We ran AM05 on Mg2TeS [P-4m2] and found that its volume is 27.8 Å³/atom. We ran DFT (r2SCAN) on Fe2CrSe4 (iron chromium selenide) [P-1, No. 2] and found that its gap slope with pressure is -3.2 meV/GPa, its computed gap slope with log volume is 0.16 eV, its computed least direct gap slope with log volume is 0.16 eV, its log moment slope with log volume is 0.34 and its hydrostatic bulk modulus is 51.0 GPa. We ran r2SCAN0 on La2ZrS5 (lanthanum zirconium sulfide) [Pnma, No. 62] (r²SCAN-relaxed geometry) and found that its computed least direct gap is 2.78 eV. We ran r2SCAN+rVV10 on Sn2As2Te5 [P-3m1, No. 164] and found that its energy above hull is 34 meV/atom, its cohesive energy is 2.94 eV/atom, its density is 6.42 g/cm³ and its formation energy with spin-orbit coupling is -0.093 eV/atom. We ran DFT (r2SCAN) on a random mixed crystal of Zr2.625Rh0.375N4 [Pnma, No. 62] and found that its formation energy is -1.45 eV/atom. When Zr3InN (zirconium indium nitride) [C2/m, No. 12] is calculated with DFT (r2SCAN), the nearest neighbours (Zr–N) is 2.22 Å and the nearest neighbours (In–In) is 3.15 Å. We ran r2SCAN+rVV10 on HfTiSbSe6 [C2/m] and found that its formation energy is -0.99 eV/atom. When RuCu3 [I4/mmm] is calculated with hybrid DFT (HSE06), the lowest optical phonon at the zone centre (negative if imaginary) is 160.1 cm⁻¹. We ran DFT-PBEsol on BaSr2Pd [Cmcm] (remark: without LO-TO splitting) and found that its highest zone-center phonon frequency is 123 cm-1. We ran BEEF-vdW on pyrope (Mg3Al2Si3O12) and found that its volume is 9.7 Å³/atom. In the lab, Mg3Al2Si3O12 (Ia-3d) shows a volume of 9.40 Å³/atom (diffraction). We ran HSE06+D3 on a free-standing 2D crystal of SnTeS4 [P2/m, No. 10] (1 monolayer) and found that its computed band gap is 1.40 eV. We ran DFT (r2SCAN) on the Fe-Pt compound FePt4 [R-3m, No. 166] and found that its electrons per atom (filled shells, Fe 3d) is 6.5, its band centre from the Fermi level (filled shells, Fe 3d) is -3.45 eV, its electrons per atom (filled shells, Pt 5d) is 9.0 and its band centre from the Fermi level (filled shells, Pt 5d) is -3.48 eV. We ran r2SCAN+rVV10 on H2TeO4 [Pc, No. 7] and found that its electrons per atom (filled shells, O 2p) is 5.0 and its band centre from the valence band top (filled shells, O 2p) is -2.70 eV. We ran r2SCAN+rVV10 on CaEuI4 (calcium europium iodide) [P2/m, No. 10] and found that its electron mass (along b) is 0.43 m_e, its electron mass (at 15° from the normal to the bc plane) is 0.65 m_e and its electron mass (at 15° from c) is 1.0 m_e. We ran hybrid DFT (HSE06) on TmAcW2N6 (thulium actinium tungsten nitride) [C2/c, No. 15] (remark: 4f levels left out) and found that its computed band gap is 3.26 eV. We ran DFT (r2SCAN) on the Sr-Cu-Zn compound Sr2Cu3Zn5 [P-4m2, No. 115] and found that its mean Bader basin volume (Sr) is 18.8 Å³, its mean Bader basin volume (Cu) is 18.5 Å³ and its mean Bader basin volume (Zn) is 19.4 Å³.